First-principles data

## TcVB$_{2}$ [#26]
r²SCAN results
volume: 9.4 Å³/atom

## cubic AlAs
LAK results
volume: 23.5 Å³/atom
measured: volume 22.67 Å³/atom (diffraction)

## zinc-blende AlP, +2% equibiaxial strain in (001), other strain components zero
GFN1-xTB (tight binding) results
energy relative to the unstrained cell: 7.670 meV/atom
mean in-plane stress, positive in tension: 2.762 GPa

## Be$_{2}$NaAs$_{2}$ [#139], wavelength: 633, thickness: 10
PBEsol, for the best-conducting or the mean polarisation results
energy of the lowest plasmon for the best-conducting or the mean polarisation: 2.37 eV